DFT results

optPBE-vdW run on NbS2 [#205] finished: transverse speed of sound in a polycrystal = 2.734 km/s, elastic Debye temperature = 343.0 K [expt.: NbS2 (2H, P63/mmc): Debye temperature = 259 K (calorimetric, heat capacity)]
PBEsol run on Al8PdPt3 [#221] finished: transverse speed of sound in a polycrystal = 2.105 km/s, elastic Debye temperature = 275.2 K
PET-MAD-S 1.6+D3(BJ) (machine-learned potential) run on ordered Mg0.1Zn0.4Cd0.1Hg0.4Se0.4Te0.6 [#1] finished: transverse speed of sound in a polycrystal = 1.648 km/s, elastic Debye temperature = 178.5 K
SevenNet-0 (machine-learned potential) run on AgAl2LiSe8Sn2 [#44] finished: transverse speed of sound in a polycrystal = 1.701 km/s, elastic Debye temperature = 197.0 K
PBEsol run on N3ScW [#26] finished: transverse speed of sound in a polycrystal = 3.029 km/s, elastic Debye temperature = 445.9 K
MACE-MPA-0 (machine-learned potential) run on AlGaMgS3Se [#8] finished: transverse speed of sound in a polycrystal = 2.660 km/s, elastic Debye temperature = 307.4 K